CoNb2Se4S2 (C2/m, monoclinic) by r2SCAN+rVV10 -> abs(C_Q) for Nb 26.7 MHz, Nb NQR frequency ν_NQR (highest line) 4.43 MHz, electric field gradient V_zz at S 3.70 ×10²¹ V/m², η_Q(S) 0.53, abs(C_Q) for S 6.20 MHz, S NQR frequency ν_NQR (highest line) 3.24 MHz
ScZr5Ga3 (P6_3/mcm, hexagonal) by r²SCAN -> abs(C_Q) for Ga 6.29 MHz, Ga NQR frequency ν_NQR (highest line) 3.34 MHz
NH4La(C2O4)2 (P2_1/c, monoclinic) by r2SCAN+rVV10 -> abs(C_Q) for La 48.4 MHz, La NQR frequency ν_NQR (highest line) 10.3 MHz
MgSO4 (I-4, tetragonal) by r²SCAN -> abs(C_Q) for S 0.476 MHz, S NQR frequency ν_NQR (highest line) 0.238 MHz, electric field gradient V_zz at O 14.1 ×10²¹ V/m², η_Q(O) 0.06, abs(C_Q) for O 8.72 MHz, O NQR frequency ν_NQR (highest line) 2.61 MHz [expt.: MgSO4 (Cmcm): quadrupole coupling = 2.14 MHz (for S, for ³³S, by solid-state NMR)]
NaSb(CO3)(SO4) (P21) by r²SCAN -> abs(C_Q) for S 4.49 MHz, S NQR frequency ν_NQR (highest line) 2.28 MHz
SrPdAuGa2 (P4/nmm) by r²SCAN -> abs(C_Q) for Pd 22.5 MHz, Pd NQR frequency ν_NQR (highest line) 6.74 MHz
CaHf(PO4)2 (P-3m1, trigonal) by r²SCAN -> abs(C_Q) for Hf 1255 MHz, Hf NQR frequency ν_NQR (highest line) 269 MHz, electric field gradient V_zz at P -4.28 ×10²¹ V/m², η_Q(P) 0.00
Mg(ClO4)2·4H2O (C2/m, monoclinic) by r2SCAN+rVV10 -> abs(C_Q) for Cl 2.95 MHz, Cl NQR frequency ν_NQR (highest line) 1.52 MHz
Cu2ZnF8 (P4/mcc, tetragonal) by r²SCAN -> abs(C_Q) for Cu 128 MHz, Cu NQR frequency ν_NQR (highest line) 64.0 MHz, electric field gradient V_zz at F 20.5 ×10²¹ V/m², η_Q(F) 0.28
SrCeInBr6 (P-31c) by r2SCAN+U -> abs(C_Q) for In 11.2 MHz, In NQR frequency ν_NQR (highest line) 1.86 MHz, electric field gradient V_zz at Br -8.07 ×10²¹ V/m², η_Q(Br) 0.63, abs(C_Q) for Br 60.2 MHz, Br NQR frequency ν_NQR (highest line) 32.1 MHz
ScMnRhSi2 (I-4m2, tetragonal) by r²SCAN -> abs(C_Q) for Mn 13.1 MHz, Mn NQR frequency ν_NQR (highest line) 3.65 MHz, electric field gradient V_zz at Rh 3.30 ×10²¹ V/m², η_Q(Rh) 0.38, electric field gradient V_zz at Si -0.83 ×10²¹ V/m², η_Q(Si) 0.83
YbFePoO6 (P-31c, trigonal) by r2SCAN+U -> abs(C_Q) for O 6.63 MHz, O NQR frequency ν_NQR (highest line) 1.86 MHz
SrSbO2Te (Cmcm) by r²SCAN -> abs(C_Q) for Sb 367 MHz, Sb NQR frequency ν_NQR (highest line) 109 MHz, electric field gradient V_zz at O 6.54 ×10²¹ V/m², η_Q(O) 0.59, abs(C_Q) for O 4.05 MHz, O NQR frequency ν_NQR (highest line) 1.15 MHz
BiCu2O4 (I41/a) by r²SCAN -> abs(C_Q) for Cu 48.6 MHz, Cu NQR frequency ν_NQR (highest line) 24.3 MHz, electric field gradient V_zz at O 7.98 ×10²¹ V/m², η_Q(O) 0.78, abs(C_Q) for O 4.94 MHz, O NQR frequency ν_NQR (highest line) 1.35 MHz
Cu5ZnAl (Cmcm) by r²SCAN -> abs(C_Q) for Al 11.7 MHz, Al NQR frequency ν_NQR (highest line) 3.48 MHz
Co2ZnIn (Pmmm, orthorhombic) by r²SCAN -> abs(C_Q) for Zn 6.71 MHz, Zn NQR frequency ν_NQR (highest line) 1.88 MHz, electric field gradient V_zz at In 1.73 ×10²¹ V/m², η_Q(In) 0.67, abs(C_Q) for In 32.3 MHz, In NQR frequency ν_NQR (highest line) 5.17 MHz